Calculated properties

1. Fe2Ta2TeSe5 (Pm): rVV10 (remark: not the ground state) heat of formation -0.46 eV atom⁻¹
2. RbCsS (P4/nmm, tetragonal): DFT (r2SCAN) heat of formation -1.13 eV atom⁻¹
3. CaAs2 (Cmcm): DFT (r2SCAN) heat of formation -0.80 eV atom⁻¹
4. Zn2TeS (I-42d, tetragonal): DFT (r2SCAN) heat of formation -0.74 eV atom⁻¹
5. BaPd6Ag6 (Immm, orthorhombic): DFT (r2SCAN) heat of formation -0.20 eV atom⁻¹
6. Au2IrO3 (P2, monoclinic): DFT (r2SCAN) heat of formation -0.45 eV atom⁻¹
7. Sc2Mn3RhSi4 (P-4m2, tetragonal): DFT (r2SCAN) heat of formation -0.69 eV atom⁻¹
8. D03-ordered Fe3Al: AM05 (remark: doubtful: it includes the strain energy of another functional's geometry) heat of formation -0.19 eV atom⁻¹ [experimental value: formation enthalpy -78 kJ/mol (assessed experimental data)]
9. ScSi (Pnma, orthorhombic): DFT (r2SCAN) heat of formation -0.86 eV atom⁻¹
10. YAgO2 (P63/mmc, hexagonal): DFT (LDA) (remark: doubtful: it includes the strain energy of another functional's geometry) heat of formation -2.52 eV atom⁻¹
11. La2CoAgZn (P4/mmm, tetragonal): DFT (r2SCAN) heat of formation -0.14 eV atom⁻¹
12. Hf3P2S3 (R-3m, rhombohedral): r2SCAN+rVV10 heat of formation -1.32 eV atom⁻¹
13. Ag6TeS2 (C2/m, monoclinic): r2SCAN+rVV10 heat of formation 0.03 eV atom⁻¹
14. Ba7Mn(BO3)6 (R-3): r2SCAN+U heat of formation -2.98 eV atom⁻¹
15. ZrTiVN4 (Cmc21, orthorhombic): PET-OMat-S (machine-learned potential) heat of formation -1.35 eV atom⁻¹
16. Tb7CoI12 (R-3): r2SCAN+rVV10 heat of formation -1.42 eV atom⁻¹
17. Nb4NiGe (P4/mcc, tetragonal): r2SCAN+rVV10 heat of formation -0.31 eV atom⁻¹
18. Ba3IrO5 (Immm, orthorhombic): DFT (r2SCAN) heat of formation -2.27 eV atom⁻¹
19. PbZrO3 (R-3, rhombohedral): r2SCAN+rVV10 heat of formation -2.70 eV atom⁻¹
20. Ag4ZnS3 (R-3m, rhombohedral): r2SCAN+rVV10 heat of formation -0.11 eV atom⁻¹
21. Ta3Tl2S6 (R32, rhombohedral): hybrid DFT (HSE06) heat of formation -1.09 eV atom⁻¹
22. Ba2SrMgIn2 (Pmc21, orthorhombic): DFT (r2SCAN) heat of formation -0.37 eV atom⁻¹
23. Au2PdInSb (P3m1, trigonal): DFT-PBEsol heat of formation -0.10 eV atom⁻¹
24. TiSi3TaC5 (P3m1, trigonal): DFT (r2SCAN) heat of formation -0.22 eV atom⁻¹